NaSbP2S6 (space group P21)
functional: HSE06
calculated E_g (direct): 3.03 eV

antiperovskite BiSr3N
functional: HSE06
calculated E_g (direct): 0.92 eV
bandgap calculated with spin–orbit coupling (SOC): 0.58 eV
calculated min. direct gap (incl. SOC): 0.58 eV
experimental value: band gap 0.89 eV (powder, diffuse reflectance)

Ba4PSe2Br (space group P2/m)
functional: HSE06
calculated E_g (direct): 1.18 eV
bandgap calculated with spin–orbit coupling (SOC): 1.16 eV

NpTbBaO6 (space group P-31c)
functional: r2SCAN
remark: 4f levels left out
calculated E_g (direct): 1.55 eV
bandgap calculated with spin–orbit coupling (SOC): 1.17 eV
calculated min. direct gap (incl. SOC): 1.20 eV

TaCuO3 (space group R-3c)
functional: HSE06
calculated E_g (direct): 2.16 eV
bandgap calculated with spin–orbit coupling (SOC): 2.07 eV
experimental value: band gap 2.23 eV (powder, diffuse reflectance)

Gd3Bi2O8 (space group Cm)
functional: HSE06
calculated E_g (direct): 0.82 eV

FeLiK2Cl6 (space group Fm-3m)
functional: HSE06
calculated E_g (direct): 2.88 eV

(PH4)(HI2) (space group Cm)
functional: HSE06
calculated E_g (direct): 4.52 eV
bandgap calculated with spin–orbit coupling (SOC): 4.31 eV
calculated min. direct gap (incl. SOC): 4.32 eV